According to r2SCAN meta-GGA, TmScO2Te (P21/m) has a Tm 5d electron count per atom (filled states) of 1.4, an occupied Tm 5d band centre relative to the VBM of -4.60 eV, a Sc 3d electron count per atom (filled states) of 1.3, an occupied Sc 3d band centre relative to the VBM of -4.46 eV, an O 2p electron count per atom (filled states) of 4.9 and an occupied O 2p band centre relative to the VBM of -4.81 eV.

According to r²SCAN+DMFT on the frontier bands at 600 K, paramagnetic, HoCrO4 (I41/amd) (remark: 4f levels left out; 4f moments left out) has a paramagnetic bandgap E_g from DMFT in the frontier-band subspace of 2.48 eV and a long-lived local moment from DMFT on the frontier bands of 1 μ_B.

According to DSH, BaSrBi4O12 (C2/m) (-1.6% biaxial strain in the (001) plane) has a computed band gap E_g of 3.79 eV.

At the r2SCAN meta-GGA level, orthorhombic Ca3Au7Si4 (Imm2) shows a volume per atom of 19.0 Å³/atom.

According to PBEsol+DMFT, trigonal HfVS3Te (P3m1) (-3% biaxial strain parallel to (0001)) has a maximum PM-phase persistent d-shell moment of 1.072 μ_B, a largest equal-time local magnetic moment of any d shell of 2.095 μ_B and a QP mass enhancement of 2.090.

At the HSE06 hybrid DFT level, tetragonal ZnSnAs2(110)/tetragonal InGaP2(112) [zincblende (110)], coincidence cell 3 (remark: not checked against measurements) shows a ΔE_v (film relative to the substrate) of 0.48 eV and a ΔE_c (film relative to the substrate) of -0.65 eV.

According to r2SCAN meta-GGA, orthorhombic Y3MgRhIr2Zn2 (Amm2) has a DOS at E_F with SOC of 0.47 per eV per atom and a cohesive energy including spin-orbit coupling of 4.60 eV atom⁻¹.

According to r²SCAN+U, rhombohedral Pb2ZnFeO6 (R3) has a bulk-to-shear modulus ratio of 2.59, a longitudinal wave speed c_L of 4.85 km s⁻¹, a transverse acoustic velocity of 2.45 km s⁻¹, an average elastic wave velocity v_m of 2.74 km s⁻¹, a Debye temp. of 353 K and a minimum lattice thermal conductivity of 1.0 W m-1 K-1.

According to r²SCAN+rVV10, monoclinic C8H4O6U (C2/c) has an E_above_hull of 166 meV per atom, an energy of cohesion of 5.94 eV atom⁻¹, a volumetric mass density of 3.34 g/cc and a ΔE_f with SOC of -0.988 eV atom⁻¹.

According to r2SCAN meta-GGA, ZrV3Rh6 (P21/m) has a nearest-neighbour V–Rh distance of 2.49 Å and a nearest-neighbour Zr–Rh distance of 2.68 Å.

At the r2SCAN meta-GGA level, tetragonal Ti2Rh9Ir (P4/mmm) shows a nearest-neighbour Ti–Rh distance of 2.66 Å, a nearest-neighbour Rh–Ir distance of 2.69 Å and a shortest Rh–Rh distance of 2.69 Å.

At the r2SCAN meta-GGA level, tetragonal Hf2RuIr (P4/mmm) shows a volume-normalised absorption cross-section of a small spherical particle in water over 400–700 nm of 14 μm²/μm³ and a volume-normalised absorption cross-section of a small spherical particle in water over 700–1350 nm of 6.8 μm²/μm³.

At the r²SCAN+rVV10 level, orthorhombic K2PdP2 (Cmcm) shows a conduction-band density-of-states effective mass of 5.0 mₑ, an effective density of states in the conduction band at 300 K of 2.8e+20 cm^-3, an E_CB2 − E_CB1 of 0.00 eV, a hole effective mass m_h* of 0.75 mₑ, a density of states effective mass of holes of 4.7 mₑ and a hole effective density of states (Nv) at 300 K of 2.6e+20 cm^-3.

According to r2SCAN meta-GGA, tetragonal TiPd14Sn (P4/mmm) has a g(E_F) of 0.87 per eV per atom.

According to r2SCAN meta-GGA, orthorhombic Ag2CuBr2Cl (Cmc21) has a r2SCAN-calculated gap in the absence of spin-orbit effects of 0.71 eV.

According to r²SCAN+rVV10, C10H8I4N2Pd (P21/c) has an E_above_hull of 292 meV per atom, an energy of cohesion of 4.61 eV atom⁻¹, a volumetric mass density of 3.00 g/cc and a ΔE_f with SOC of 0.022 eV atom⁻¹.

According to r2SCAN meta-GGA, cubic Tl2Ti2O7 (Fd-3m) has a heat of formation of -2.09 eV atom⁻¹.

At the vdW-DF-C09 level, rhombohedral PdAu2In4 (R-3m) shows a N(E) within ~0.2 eV of E_F of 0.371 states/eV per atom.

At the r²SCAN+rVV10 level, a tetragonal CuAl2(110)/tetragonal Pb2ZrTiO6(110) [perovskite (100)] junction shows a minimum distance across the interface d_min of 1.83 Å and an interface dipole potential of 1.34 eV.

According to r²SCAN with HSE06's shift, amorphous 53Nb2O5-47Ta2O5 (mol%) (remark: a learned potential made the glass) has a computed E_g (Tauc) of 4.167 eV and a refractive index n at λ = 633 nm of 2.121.

At the r²SCAN with HSE06 band edges level, Sb vacancy in Au3SbS3 (R3c) (in the growth that favours it most) shows a defect formation energy at the valence band maximum (q = +2) of 2.23 eV, a defect formation energy at the valence band maximum (q = +1) of 1.84 eV, a defect formation energy at the valence band maximum (q = -1) of 3.15 eV, a defect formation energy at the valence band maximum (q = -2) of 4.47 eV and a defect formation energy at the valence band maximum (q = -3) of 5.83 eV.

According to DFT (PBEsol), a (110) slab of tetragonal Mn2Au3Al (P4mm) (film thickness 9.5 Å) has an E_surf of 1.04 J/m^2.

At the r2SCAN meta-GGA level, MgS (R3m) shows a volume per atom of 22.7 Å³/atom. Experiment gives MgS (Fm-3m) a volume of 17.61 Å³/atom (diffraction).

According to DFT (PBEsol), rhombohedral Zr3N2 (R-3c) has a G of 126 GPa and a Young's modulus E of 316 GPa.

At the r2SCAN meta-GGA level, Hf2PbC MAX phase shows a heat of formation of -0.72 eV atom⁻¹.

According to r2SCAN meta-GGA, orthorhombic Ba2MgGa (Cmcm) has a mean Bader effective charge Q_B of Ba of 0.94 e, a mean Bader effective charge Q_B of Mg of 0.53 e and a mean Bader effective charge Q_B of Ga of -2.41 e.

According to DFT (PBEsol), cubic ordered Sc0.75In0.25N (Pm-3m) (+2% equibiaxial strain in (001), other strain components zero) has a wavenumber of the lowest-lying optical phonon at the Brillouin zone centre (negative if imaginary) of 147.9 cm-1.

At the r²SCAN with HSE06 band edges level, NiSb2 on Ge(110) (remark: this method failed its lab check) shows a φ_Bn of 0.60 eV and a φ_Bp of 0.05 eV.

At the r²SCAN+rVV10 level, triclinic TlAg2SnCl8 (P-1) shows a barycentre of the filled part of the Sn 5s band referenced to the Fermi energy of -9.33 eV, a Sn 5p electron count per atom (filled states) of 1.7, a Cl 3p electron count per atom (filled states) of 5.4 and a barycentre of the filled part of the Cl 3p band referenced to the Fermi energy of -3.18 eV.

According to r2SCAN meta-GGA, tetragonal CoPt12Ga3 (P4/mmm) has a nearest-neighbour Co–Pt distance of 2.73 Å, a shortest Pt–Pt distance of 2.73 Å and a nearest-neighbour Pt–Ga distance of 2.75 Å.

According to r²SCAN with HSE06 band edges, a vacant carbon site in 10H-SiC (P3m1) (site at 0 0 0.48, multiplicity 1, Wyckoff letter a) has an E(1+/2+) - E_VBM of 1.69 eV, an E_CBM - E(1+/2+) of 1.21 eV, a donor ionization energy (0/1+) of 0.88 eV, an acceptor ionization energy (1-/0) of 2.78 eV, an E_CBM - E(1-/0) of 0.12 eV and an E(2-/1-) - E_VBM of 2.87 eV.

According to r2SCAN meta-GGA, SnIrSe (P21/c) (remark: without LO-TO splitting) has a highest-frequency Γ mode without LO–TO splitting of 267 cm-1.